First-principles data

Task: estimate the the Hubbard-I limit (on PBEsol, with multiplets scaled as the lanthanides' are) result for U₂TaWN₆ (C2/m, #12).
Answer: valence state of the f-block ion (Hubbard-I limit) 4 and energy cost of promoting an electron from the occupied bands into the f states within Hubbard-I 1.7 eV

Q: What does the Hubbard-I limit (on PBEsol, with multiplets scaled to measurement) give for HoOF (R-3m)?
A: The valence state of the f-block ion (Hubbard-I limit) is 3 and the energy cost of promoting an electron from the occupied bands into the f states within Hubbard-I is 6.5 eV.